Simulation summary

Task: estimate the r2SCAN+D4 result for tetragonal P4N4Cl8 [I-42m, No. 121].
Answer: volume 25.5 A^3/atom
Experiment gives P4N4Cl8 (Pnma) a volume of 23.65 Å³/atom (diffraction).